potassium copper arsenide (K4CuAs2) (R-3m, No. 166) | PBE | volume: 36.5 Å³/atom
silver, -0.75% equibiaxial strain in (001) | CHGNet 0.3.0 (machine-learned potential) | volume: 17.9 Å³/atom [measured: unstrained Ag (Fm-3m): volume = 17.06 Å³/atom (diffraction)]
Ba2LaNbSe6 (C2/m) | PBE | volume: 31.3 Å³/atom
Ta3B2 (P4/mbm) | r2SCAN | volume: 12.6 Å³/atom
tungsten iron silicide (W2Fe3Si) (P63/mmc, No. 194) | r2SCAN | volume: 12.6 Å³/atom
Ag3GeS3Cl (P21) | r²SCAN+rVV10 | volume: 21.6 Å³/atom
strontium (Fm-3m, No. 225) | r2SCAN | volume: 56.8 Å³/atom [measured: volume = 56.32 Å³/atom (diffraction)]
Li2Sr2Y3As3 (I4/mmm), no spin | r²SCAN+rVV10 | volume: 31.8 Å³/atom
NaInO2 (R-3m) | SevenNet-l3i5 (machine-learned potential) | volume: 12.9 Å³/atom
Al2AsInP2 (I-4m2, No. 119), -1.5% equibiaxial strain in (001) | PBEsol | volume: 22.5 Å³/atom
ordered Ga0.6Al0.4P (R3m, No. 160) | LDA | volume: 19.8 Å³/atom
scandium vanadium telluride (Sc2VTe4) (Cm, No. 8) | r²SCAN+rVV10 | volume: 27.4 Å³/atom
EuPSe3 (P21/c, No. 14) | PBE | volume: 26.8 Å³/atom [measured: volume = 26.50 Å³/atom (diffraction)]
zinc-blende Sn0.5Ge0.5, +1.6% equibiaxial strain in (001) | r²SCAN+D3(BJ) | volume: 28.8 Å³/atom
Ti4Ta5C8F2 (P3m1) | r²SCAN+rVV10 | volume: 11.2 Å³/atom
intermetallic MgIr2Sn (Fm-3m, No. 225) | r2SCAN | volume: 15.7 Å³/atom
A15 Ta3Au (Pm-3n) | vdW-DF-cx | volume: 17.4 Å³/atom [measured: volume = 17.78 Å³/atom (diffraction)]
AsLaTe (Pnma, No. 62) | r²SCAN+D4 | volume: 28.6 Å³/atom [measured: volume = 28.05 Å³/atom (153 K, diffraction)]
thallium lutetium gallium sulfide (TlLu2GaS4) (R-3m, No. 166) | HSE06 | volume: 24.3 Å³/atom
niobium, 10 GPa | LDA | volume: 16.6 Å³/atom [measured: Nb (Im-3m) at ambient pressure: volume = 18.07 Å³/atom (diffraction)]
BGa3H16Li4 (Cm, No. 8) | r2SCAN | volume: 10.4 Å³/atom
BrLaSe (Pbca, No. 61) | r²SCAN+rVV10 | volume: 31.4 Å³/atom
tetragonal yttrium dicarbide, 12 GPa | r²SCAN+SOC | volume: 12.8 Å³/atom [measured: YC2 (I4/mmm) at ambient pressure: volume = 13.95 Å³/atom (diffraction)]
BaB2O3F2 (P21) | r2SCAN | volume: 10.9 Å³/atom